r2SCAN gives wurtzite-derived Mg₂PN₃ a crystal density of 3.12 g/cm³, a signed distance to the hull of all other phases (positive above) of -244 meV per atom and an E_coh of 4.65 eV/atom.
r2SCAN predicts that PdYLiGe₂ [I4̄m2, No. 119] has a net spin moment of 0.00 μB per atom.
PBEsol predicts that In₂Pt [Fm3̄m, No. 225] has an atomic volume of 21.6 Å3/atom. In experiments on In2Pt (Fm-3m), the volume is 21.37 Å³/atom (diffraction).
r2SCAN, averaged at 300 K gives B1 manganous oxide an average effective mass of holes of 1.43 m_e.